Calculated properties

PET-OMat-S (machine-learned potential) predicts that BaAuN (space group C2/c) has a Voigt–Reuss–Hill shear modulus of 16.96 GPa, a polycrystalline Young's modulus (Hill) of 44.68 GPa, a Voigt-Reuss-Hill Poisson ratio ν_VRH of 0.317, a longitudinal wave velocity of the polycrystalline aggregate of 2.806 km s⁻¹, a transverse wave speed cT in a polycrystalline solid of 1.451 km s⁻¹ and a θD from the mean sound velocity of 167.8 K. r2SCAN+rVV10 with HSE06 band edges predicts that a V(Ba) center in Ba4TiSb4 (space group P4_2/nmc) has an emission FWHM at room temperature for electron capture in charge state +2 of 0.32 eV. r²SCAN predicts that Ba4SrAg2 (space group P2_1/m) has a DOS at the Fermi level of 0.91 per eV per atom. r2SCAN+rVV10 gives SiAsPS6 (space group Cc) a theoretical direct band gap of 2.20 eV. r²SCAN gives Sc4SiTe2Se (space group P2/m) an EFG tensor eigenvalue Vzz for Si of -0.39 ×10²¹ V/m², a (Vxx − Vyy)/Vzz at the Si site of 0.74, an EFG tensor eigenvalue Vzz for Se of -1.51 ×10²¹ V/m² and a (Vxx − Vyy)/Vzz at the Se site of 0.69. r²SCAN predicts that Ba4AgIn (space group P4/mmm) has a DOS at the Fermi level of 0.76 per eV per atom. r2SCAN+U predicts that FeAlBP3O12 (space group P6_3) has a bulk modulus K of 82 GPa. r²SCAN predicts that CsMgRhF6 (space group Imma) has a CBM effective mass of 2.90 m0. GLLB-SC predicts that Sr2MgPbS4 (space group P2/m) has a theoretical band gap Eg of 3.7 eV. r2SCAN+rVV10 shifted to the HSE06 gap gives Ba2ZnSbP (space group P2_1/m) a n(589 nm) at 38° from the a axis of 3.38, a principal index of refraction at λ = 589 nm with vibration direction 21° from c of 3.44 and a real part of the refractive index for E ∥ b at 589 nm of 4.25. r2SCAN+rVV10 predicts that BaP2 (space group Pc) has a Bader partial charge averaged over Ba sites of 1.37 e and a Bader partial charge averaged over P sites of -0.69 e. r2SCAN+rVV10 with HSE06 band edges predicts that Pnma BiF3(100) on R-3m Sb2Te2Se(0001) has a ΔEv (BiF3 relative to Sb2Te2Se) of -3.32 eV and a ΔEc (BiF3 relative to Sb2Te2Se) of 2.24 eV. r²SCAN gives ScRhTe (space group F-43m) a maximum polar-mode LO frequency ωLO of 249 1/cm. r²SCAN gives CdHf2TeO8 (space group Cmmm) a Bader partial charge averaged over Cd sites of 1.39 e, a Bader partial charge averaged over Hf sites of 2.74 e, a Bader partial charge averaged over Te sites of 3.51 e and a Bader partial charge averaged over O sites of -1.30 e. r2SCAN+rVV10 predicts that C22H38N2O6S2 (space group P-1) has an E_form of -0.3 eV per atom. r²SCAN gives Hf3MnAl3Si2 (space group P-62m) an EFG tensor eigenvalue Vzz for Hf of 8.13 ×10²¹ V/m², a (Vxx − Vyy)/Vzz at the Hf site of 0.66, an abs(CQ) for Hf of 662 MHz, a highest-frequency Hf NQR line of 135 MHz, an EFG tensor eigenvalue Vzz for Mn of -0.33 ×10²¹ V/m² and a (Vxx − Vyy)/Vzz at the Mn site of 0.92. r²SCAN predicts that ScTiCu4Al2 (space group I41/amd) has an EFG tensor eigenvalue Vzz for Al of 0.08 ×10²¹ V/m², a (Vxx − Vyy)/Vzz at the Al site of 0.84, an abs(CQ) for Al of 0.271 MHz and a highest-frequency Al NQR line of 0.074 MHz. LAK gives L12 ZrRh3 (space group Pm-3m) a volume of 16 Å^3/atom. Experimentally, it has a volume of 14.68 Å³/atom (diffraction). r²SCAN predicts that ScCo2GaC (space group Cmcm) has a Bader partial charge averaged over Sc sites of 1.74 e, a Bader partial charge averaged over Co sites of -0.16 e, a Bader partial charge averaged over Ga sites of -0.14 e and a Bader partial charge averaged over C sites of -1.29 e. r²SCAN predicts that PdCuZn3 (space group Pnma) has a ρλ along the worst axis of 10.7 ×10⁻¹⁶ Ω m². r2SCAN+rVV10 gives Cs2CeHgCl6 (space group Pmmn) a mean Cs Bader volume of 39.4 Å^3, a mean Ce Bader volume of 17.4 Å^3, a mean Hg Bader volume of 41.1 Å^3 and a mean Cl Bader volume of 33.6 Å^3. BEEF-vdW predicts that Rb2ZnCl4 (space group I4/mmm) has a frequency of the lowest Γ-point optical mode (negative values denote imaginary frequencies) of -47.09 1/cm. r2SCAN+rVV10 gives KC3O4N3 (space group C2/m) a volume of 12 Å^3/atom. Experiment gives it a volume of 12.27 Å³/atom (93 K, diffraction). HSE06+D3(BJ) gives iodine pentafluoride (IF5) (space group Cmc2_1) (remark: without LO-TO splitting) a highest-frequency Γ mode without LO–TO splitting of 712 1/cm.